First-principles data

- NiMnSeS (Pmm2), ε_[010] = -1%, uniaxial: PBEsol+DMFT electronic heat capacity coefficient γ 11.564 mJ/(mol K²)
- KBaB5O9 (P21/c): DFT-r2SCAN vibrational entropy (50 K) 21 J/(mol K), vibrational entropy (100 K) 67 J/(mol K), vibrational entropy (200 K) 157 J/(mol K), vibrational entropy (298 K) 235 J/(mol K), vibrational entropy (600 K) 427 J/(mol K), vibrational entropy (1000 K) 605 J/(mol K)
- nickel diselenide (NiSe2) (P63mc): PBEsol+DMFT electronic heat capacity coefficient γ 3.861 mJ/(mol K²) [lab value: NiSe2 (Pa-3): Sommerfeld coefficient = 8.49 mJ/(mol K²) (by heat capacity)]
- CaZrIr4 (F-43m): DFT-r2SCAN energy above hull 66 meV/atom, cohesive energy 6.68 eV/atom, states at Fermi level 0.43 per eV per atom, unenhanced Sommerfeld coefficient 6.12 mJ/(mol K²), density 14.51 g/cm³, formation energy with spin-orbit coupling -0.646 eV/atom
- CaMnRhP2 (I-4m2), -1% uniaxial strain along [100]: PBEsol+DMFT electronic heat capacity coefficient γ 6.200 mJ/(mol K²)
- RuIr3 (P4/mmm): PBEsol+DMFT electronic heat capacity coefficient γ 8.788 mJ/(mol K²)
- SbSe2 (C2/m): r²SCAN+rVV10, harmonic, at constant volume harmonic heat capacity at 298 K by r2SCAN 72.3 J/(mol K)
- Al8Co2Ce (Pbam): DFT-r2SCAN energy above hull 0.0 meV/atom, cohesive energy 4.29 eV/atom, states at Fermi level 0.39 per eV per atom, unenhanced Sommerfeld coefficient 10.0 mJ/(mol K²), density 4.47 g/cm³
- SnAlPd (F-43m): DFT-r2SCAN mean linear thermal expansion coefficient at 300 K 11.42 10⁻⁶/K, mean Grüneisen parameter at 300 K 1.882, heat capacity at constant pressure at 300 K 72.72 J/(mol K), entropy at 298.15 K 103.32 J/(mol K)
- MnTi4 (I4/m), double counting: fixed, bands: r2scan, kelvin: 600: r²SCAN+DMFT at 600 K with a fixed double counting magnetic ions' share of the states at the poorer edge of the gap by DMFT, taken as 0 if there is no gap or a wide band sets it 0.00 %, electronic heat capacity coefficient by DMFT 14.0 mJ/(mol K²)
- AlGa2Pt2 (P-3m1): DFT-r2SCAN energy above hull 29 meV/atom, cohesive energy 4.92 eV/atom, states at Fermi level 0.18 per eV per atom, unenhanced Sommerfeld coefficient 2.10 mJ/(mol K²), density 11.44 g/cm³, formation energy with spin-orbit coupling -0.771 eV/atom
- V2Mn2MgO8 (Amm2): r²SCAN+U vibrational entropy (50 K) 16 J/(mol K), vibrational entropy (100 K) 62 J/(mol K), vibrational entropy (200 K) 168 J/(mol K), vibrational entropy (298 K) 255 J/(mol K), vibrational entropy (600 K) 446 J/(mol K), vibrational entropy (1000 K) 602 J/(mol K)
- MoVSnS6 (P3m1), at a pressure of 2 GPa: PBEsol+DMFT electronic heat capacity coefficient γ 24.363 mJ/(mol K²)
- MnP (Cmcm): PBEsol+DMFT electronic heat capacity coefficient γ 4.680 mJ/(mol K²) [lab value: MnP (Pnma): Sommerfeld coefficient = 8.3 mJ/(mol K²) (roughly)]
- ZrHf2Sb (Cmcm): DFT-r2SCAN energy above hull 8 meV/atom, cohesive energy 5.73 eV/atom, states at Fermi level 0.78 per eV per atom, unenhanced Sommerfeld coefficient 7.36 mJ/(mol K²), density 10.5 g/cm³, formation energy with spin-orbit coupling -0.490 eV/atom
- Ti10GeSb6 (P-31m): r²SCAN+DMFT at 600 K with a fixed double counting magnetic ions' share of the states at the poorer edge of the gap by DMFT, taken as 0 if there is no gap or a wide band sets it 0.00 %, electronic heat capacity coefficient by DMFT 30.8 mJ/(mol K²)
- TiFe3Si2 (P-3m1): PET-OMAD-S (machine-learned potential) (remark: doubtful: differences from other cells or methods may come from unequal k-meshes, smearings or other settings) entropy at 298.15 K 118.62 J/(mol K)
- amorphous Fe37Ni36B12Si10Cr5: DFT-r2SCAN (remark: a learned potential made the glass; some cells are partly ordered) vibrational entropy at 300 K 3.22 k_B per atom, zero-point energy 44.8 meV/atom
- Sn4AuNi2 (R-3m): DFT-r2SCAN vibrational entropy (50 K) 37.1 J/(mol K), vibrational entropy (100 K) 107.8 J/(mol K), vibrational entropy (200 K) 210.0 J/(mol K), vibrational entropy (298 K) 276.5 J/(mol K), vibrational entropy (600 K) 396.2 J/(mol K), vibrational entropy (1000 K) 484.4 J/(mol K)
- V2BaP2 (I4/mmm): PBEsol+DMFT electronic heat capacity coefficient γ 12.650 mJ/(mol K²)
- Co2SrSb2 (I4/mmm): PBEsol+DMFT electronic heat capacity coefficient γ 30.470 mJ/(mol K²)
- Mg2MoO7Se (P21): DFT-r2SCAN vibrational entropy (50 K) 18 J/(mol K), vibrational entropy (100 K) 59 J/(mol K), vibrational entropy (200 K) 145 J/(mol K), vibrational entropy (298 K) 218 J/(mol K), vibrational entropy (600 K) 377 J/(mol K), vibrational entropy (1000 K) 509 J/(mol K)
- Ni9YSi3 (C2/m): DFT-r2SCAN energy above hull 62 meV/atom, cohesive energy 5.08 eV/atom, states at Fermi level 0.64 per eV per atom, unenhanced Sommerfeld coefficient 19.6 mJ/(mol K²), density 7.61 g/cm³
- Y6O (Pnma): DFT-r2SCAN energy above hull 67 meV/atom, cohesive energy 4.79 eV/atom, states at Fermi level 0.74 per eV per atom, unenhanced Sommerfeld coefficient 12.18 mJ/(mol K²), density 4.67 g/cm³
- Mo6V3Ta2 (C2/m): DFT-r2SCAN energy above hull 81 meV/atom, cohesive energy 5.87 eV/atom, states at Fermi level 0.62 per eV per atom, unenhanced Sommerfeld coefficient 16.1 mJ/(mol K²), density 10.69 g/cm³, formation energy with spin-orbit coupling -0.084 eV/atom
- δ-MoN (P63mc): PBEsol+DMFT electronic heat capacity coefficient γ 1.842 mJ/(mol K²)
- AgPdTi (P4/nmm): DFT-r2SCAN energy above hull 24 meV/atom, cohesive energy 4.23 eV/atom, states at Fermi level 0.52 per eV per atom, unenhanced Sommerfeld coefficient 3.66 mJ/(mol K²), density 8.93 g/cm³
- Pd5SnAs (P4/mmm): DFT-r2SCAN energy above hull 0.0 meV/atom, cohesive energy 4.28 eV/atom, states at Fermi level 0.50 per eV per atom, unenhanced Sommerfeld coefficient 8.33 mJ/(mol K²), density 10.6 g/cm³, formation energy with spin-orbit coupling -0.475 eV/atom
- Ti5Si (R32): DFT-r2SCAN energy above hull 53 meV/atom, cohesive energy 4.99 eV/atom, states at Fermi level 0.73 per eV per atom, unenhanced Sommerfeld coefficient 10.32 mJ/(mol K²), density 4.58 g/cm³
- Ni3Sb: DFT-r2SCAN volume change on forming from the elements -20.6 %, heat of formation -38.88 kJ/mol, energy above competing phases 10.4 kJ/mol
- Ga2Pd4HfSc (P-6m2): DFT-r2SCAN energy above hull 26 meV/atom, cohesive energy 4.87 eV/atom, states at Fermi level 0.57 per eV per atom, unenhanced Sommerfeld coefficient 10.72 mJ/(mol K²), density 9.69 g/cm³, formation energy with spin-orbit coupling -0.811 eV/atom
- Au4LaCa3 (Im-3m): DFT-r2SCAN energy above hull 37 meV/atom, cohesive energy 3.81 eV/atom, states at Fermi level 0.67 per eV per atom, unenhanced Sommerfeld coefficient 12.72 mJ/(mol K²), density 8.94 g/cm³, formation energy with spin-orbit coupling -0.841 eV/atom